Computed values

Task: estimate the PET-MAD-S 1.6 (machine-learned potential) result for BaMg4Sn2Si (space group P4/mmm).
Answer: lowest q = 0 optical phonon frequency ν<sub>opt</sub> (minus sign if imaginary) 59.21 1/cm

Task: estimate the r²SCAN result for PbSi3C3Sn (space group Pm) (-2% biaxial strain in the (001) plane).
Answer: lowest q = 0 optical phonon frequency ν<sub>opt</sub> (minus sign if imaginary) 72.14 1/cm

Task: estimate the r²SCAN result for Hf2Nb3Pt (space group R-3m).
Answer: lowest q = 0 optical phonon frequency ν<sub>opt</sub> (minus sign if imaginary) 87.89 1/cm

Task: estimate the r²SCAN+D3(BJ) result for ordered Si<sub>0.75</sub>Ge<sub>0.25</sub>TeI (space group P1) (-1.5% biaxial strain in the (010) plane).
Answer: lowest q = 0 optical phonon frequency ν<sub>opt</sub> (minus sign if imaginary) 29.96 1/cm

Q: What does PET-OMat-S (machine-learned potential) give for In3GaAs3Sb (space group R3m)?
A: The lowest q = 0 optical phonon frequency ν<sub>opt</sub> (minus sign if imaginary) is 33.62 1/cm, the lattice thermal conductivity (κ<sub>xx</sub> + κ<sub>yy</sub> + κ<sub>zz</sub>)/3 at 300 K is 14.63 W m-1 K-1, the phonon thermal conductivity κ<sub>ph</sub> in the plane normal to c at 300 K is 15.45 W m-1 K-1, the lattice thermal conductivity parallel to c (300 K) is 12.98 W m-1 K-1 and the direction-averaged lattice contribution to the thermal conductivity at 300 K with every element isotopically pure is 14.69 W m-1 K-1.

Q: What does PBEsol give for RbP<sub>3</sub> (space group I4/mcm)?
A: The lowest q = 0 optical phonon frequency ν<sub>opt</sub> (minus sign if imaginary) is 14.40 1/cm.

Task: estimate the PBEsol result for EuC<sub>2</sub> (space group I4/mmm).
Answer: lowest q = 0 optical phonon frequency ν<sub>opt</sub> (minus sign if imaginary) 247.6 1/cm

Q: What does PET-OMat-S (machine-learned potential) give for Al<sub>5</sub>Ni<sub>2</sub>CuCo<sub>2</sub> (space group Amm2)?
A: The lowest q = 0 optical phonon frequency ν<sub>opt</sub> (minus sign if imaginary) is 52.83 1/cm.

Q: What does r²SCAN+D3(BJ) give for pyrochlore Hf<sub>2</sub>Y<sub>2</sub>O<sub>7</sub> (space group Fd-3m)?
A: The lowest q = 0 optical phonon frequency ν<sub>opt</sub> (minus sign if imaginary) is 56.60 1/cm, the mean clamped-ion dielectric constant is 4.204, the polarization-averaged long-wavelength refractive index is 2.050 and the n<sub>e</sub> − n<sub>o</sub> is 0.000.

Task: estimate the SevenNet-0+D3(BJ) (machine-learned potential) result for RhAlI6 (space group C2).
Answer: lowest q = 0 optical phonon frequency ν<sub>opt</sub> (minus sign if imaginary) 40.30 1/cm

Q: What does PET-OMAD-S+D3(BJ) (machine-learned potential) give for BiSbSTe2 (space group Cm) (+1% uniaxial strain along [010])?
A: The lowest q = 0 optical phonon frequency ν<sub>opt</sub> (minus sign if imaginary) is 32.66 1/cm.

Task: estimate the HSE06 result for RuCoNiAl3 (space group P4mm) (+1% biaxial strain in the (110) plane).
Answer: lowest q = 0 optical phonon frequency ν<sub>opt</sub> (minus sign if imaginary) 131.3 1/cm

Q: What does MACE-MPA-0 (machine-learned potential) give for Ge5SSe3Te (space group R3m) (at 3 GPa) (remark: doubtful: this method may have relaxed the cell to another structure than the given one)?
A: The lowest q = 0 optical phonon frequency ν<sub>opt</sub> (minus sign if imaginary) is 20.77 1/cm.

Q: What does r²SCAN give for InBF<sub>4</sub> (space group I-42m)?
A: The lowest q = 0 optical phonon frequency ν<sub>opt</sub> (minus sign if imaginary) is -34.05 1/cm.

Task: estimate the HSE06 result for CuSr<sub>2</sub>O<sub>3</sub> (space group Immm) (+2% biaxial strain in the (010) plane, other dimensions held).
Answer: lowest q = 0 optical phonon frequency ν<sub>opt</sub> (minus sign if imaginary) 108.8 1/cm

Q: What does LDA give for Zn4S2SeTe (space group R3m)?
A: The lowest q = 0 optical phonon frequency ν<sub>opt</sub> (minus sign if imaginary) is 39.97 1/cm.

Q: What does HSE06 give for Sr2Au (space group Pnnm) (+2.4% biaxial strain in the (010) plane, other dimensions held)?
A: The lowest q = 0 optical phonon frequency ν<sub>opt</sub> (minus sign if imaginary) is 20.83 1/cm.

Q: What does PET-OMAD-S (machine-learned potential) give for In2ScAlAs4 (space group R3m)?
A: The lowest q = 0 optical phonon frequency ν<sub>opt</sub> (minus sign if imaginary) is 25.56 1/cm.

Task: estimate the AM05 result for Li<sub>2</sub>O (space group Fm-3m) (+2.4% biaxial strain in the (110) plane).
Answer: lowest q = 0 optical phonon frequency ν<sub>opt</sub> (minus sign if imaginary) 371.8 1/cm, mean clamped-ion dielectric constant 2.894 and polarization-averaged long-wavelength refractive index 1.701
Experimentally, unstrained Li2O (Fm-3m) has an electronic permittivity of 2.68 (infrared reflectivity). Experimentally, unstrained Li2O (antifluorite (C1), Fm-3m) has a refractive index of 1.644 (at 589 nm).

Q: What does SevenNet-l3i5 (machine-learned potential) give for AlIn<sub>4</sub>N<sub>2</sub>P<sub>3</sub> (space group R3m)?
A: The lowest q = 0 optical phonon frequency ν<sub>opt</sub> (minus sign if imaginary) is 40.74 1/cm.

Task: estimate the PBEsol result for ZnYBC (space group P4/nmm).
Answer: lowest q = 0 optical phonon frequency ν<sub>opt</sub> (minus sign if imaginary) 111.5 1/cm, 300 K lattice-scattering resistivity in the basal plane 23.44 μΩ·cm, c-axis electron-phonon resistivity at 300 K 21.36 μΩ·cm, total EPC strength λ 0.536 and electron mean free path (EMFP) at 300 K 6.560 nm

Q: What does HSE06 give for Mg2YPd2 (space group I4/mmm)?
A: The lowest q = 0 optical phonon frequency ν<sub>opt</sub> (minus sign if imaginary) is 90.26 1/cm.

Task: estimate the PBEsol result for PbAl<sub>4</sub> (space group I4/m).
Answer: lowest q = 0 optical phonon frequency ν<sub>opt</sub> (minus sign if imaginary) 94.40 1/cm

Task: estimate the SevenNet-l3i5 (machine-learned potential) result for ordered Ba<sub>0.5</sub>Ca<sub>0.5</sub>Eu<sub>2</sub> (space group P4/mmm).
Answer: lowest q = 0 optical phonon frequency ν<sub>opt</sub> (minus sign if imaginary) 24.32 1/cm

Q: What does rVV10 give for ordered HfS<sub>1.5</sub>Se<sub>0.5</sub> (space group C2/m)?
A: The lowest q = 0 optical phonon frequency ν<sub>opt</sub> (minus sign if imaginary) is 42.46 1/cm.

Task: estimate the PBEsol result for TaVC (space group R3m).
Answer: lowest q = 0 optical phonon frequency ν<sub>opt</sub> (minus sign if imaginary) 206.3 1/cm

Task: estimate the PBEsol result for Si<sub>3</sub>CSn<sub>2</sub> (space group Imm2).
Answer: lowest q = 0 optical phonon frequency ν<sub>opt</sub> (minus sign if imaginary) 56.35 1/cm

Q: What does r²SCAN give for Cu2CdGeS2Te2 (space group Fmm2)?
A: The lowest q = 0 optical phonon frequency ν<sub>opt</sub> (minus sign if imaginary) is 46.03 1/cm.

Task: estimate the PET-MAD-S 1.6+D3(BJ) (machine-learned potential) result for IAtCl<sub>2</sub> (space group P-1).
Answer: lowest q = 0 optical phonon frequency ν<sub>opt</sub> (minus sign if imaginary) 28.18 1/cm

Task: estimate the optB88-vdW result for AlIr<sub>2</sub>HfY (space group I-4m2).
Answer: lowest q = 0 optical phonon frequency ν<sub>opt</sub> (minus sign if imaginary) 87.38 1/cm

Task: estimate the HSE06 result for ScAgCuCd (space group F-43m).
Answer: lowest q = 0 optical phonon frequency ν<sub>opt</sub> (minus sign if imaginary) 93.64 1/cm

Q: What does MACE-MPA-0 (machine-learned potential) give for ordered Cd<sub>0.75</sub>Hg<sub>0.25</sub>S<sub>0.5</sub>Te<sub>0.5</sub> (space group P3m1) (+1% uniaxial strain along [0001])?
A: The lowest q = 0 optical phonon frequency ν<sub>opt</sub> (minus sign if imaginary) is 23.26 1/cm.